Simulation summary

orthorhombic WHfMn₂O₈ (space group Cmmm) by r2SCAN+U → conduction-band effective mass 1.30 m0
monoclinic GeN (space group P2₁/m) by DFT-r2SCAN → formation energy from the elements -0.07 eV/atom
tetragonal BiGaPt₂Ti₂ (space group I-42d), (101) surface plane, outermost layer a half layer of Pt, subsurface TiBi, from the bulk band edges by DFT-r2SCAN → surface ionisation energy 4.45 eV
Ba5P4 (space group Cmce) by r2SCAN+rVV10 → formation energy from the elements -1.29 eV/atom
rhombohedral HfCaAs₂ (space group R-3m) by DFT-r2SCAN → position of the reflectivity dip 420 nm, reflectivity at the dip wavelength 28 %
tetragonal GaY₂MgO (space group P4/mmm) by DFT-PBEsol → formation energy from the elements -1.39 eV/atom
rhombohedral ordered Cd₀.₈Zn₀.₂S₀.₂Te₀.₈ (space group R3m) by Stillinger-Weber (force field) → volume per atom 30.9 Å³/atom
tetragonal NpLi₂Cl₆ (space group P4₂/mnm) by r2SCAN+U → zz component of the Li electric-field-gradient tensor in its principal axis system -0.021 ×10²¹ V/m², electric field gradient asymmetry η at the lithium nucleus 0.73, magnitude of C_Q(Li) 0.020 MHz, position of the highest-frequency peak in the lithium NQR spectrum 0.011 MHz
monoclinic La₂Si₂O₇ (lanthanum disilicate) (space group C2/m), Zr atom occupying a La lattice site by r2SCAN with HSE06 band edges (remark: further charges may be stable) → ZPL position for hole capture by a center of charge 0 5.22 eV, ⟨ħω⟩ (h⁺ capture, initial q = 0) 73 meV, luminescence band maximum for radiative capture of a hole by the defect with charge 0 4.03 eV
orthorhombic VF₂ (vanadium(II) fluoride) (space group Pnma) by r2SCAN+U → volume per atom 12.8 Å³/atom; vs observed: VF2 (P42/mnm): volume = 12.44 Å³/atom (diffraction)
tetragonal PdFe₂Ti₃ (space group P4/mmm) by MS2 → computed bandgap energy 0.00 eV
tetragonal AuNi (space group P4/nmm), pressure: 8 GPa by EAM (force field) → lowest Γ-point phonon frequency excluding acoustic modes (imaginary reported as negative) 87.24 cm^-1